{"compound": "C3 N6 Sc2", "space_group": "R3̄c, No. 167", "method": "HSE06", "calculated least direct gap [eV]": 4.71}
{"compound": "CsCl-type RuSi", "space_group": "Pm-3m", "method": "LDA", "density of states within about 0.4 eV of the Fermi level [states/eV per atom]": 0.148}
{"compound": "K2HgSnTe4", "space_group": "I-42m", "method": "r²SCAN+rVV10", "shear modulus [GPa]": 13, "Young's modulus [GPa]": 32}
{"compound": "half-Heusler HfCoBi", "space_group": "F4̄3m, No. 216", "method": "r2SCAN", "density [g/cm³]": 12.74, "energy above competing phases [meV/atom]": -47, "cohesive energy [eV/atom]": 4.78}
{"compound": "Zn(NH₃)CN₂", "space_group": "P2₁2₁2₁, No. 19", "method": "r²SCAN+rVV10", "strongest infrared line [cm⁻¹]": 2107, "strength of the strongest infrared line [km/mol per formula unit]": 1700, "strength per volume of all the infrared lines [km/mol per Å³]": 67.65, "share of the strongest infrared line in the strength of all [%]": 30, "highest vibration at Γ, without the longitudinal shift [cm⁻¹]": 3483}
{"compound": "DySCl", "space_group": "Pmmn", "method": "r²SCAN+rVV10", "density [g/cm³]": 4.84, "energy above competing phases [meV/atom]": 21}
{"compound": "Ge1 Li1 S1", "space_group": "R3̄m, No. 166", "method": "HSE06", "volume [Å³/atom]": 20.2}
{"compound": "alpha-GeTe", "space_group": "R3m, No. 160", "lab value": "GeTe (Fm-3m): volume = 27.16 Å³/atom (diffraction)", "method": "r²SCAN+rVV10", "volume [Å³/atom]": 27.2}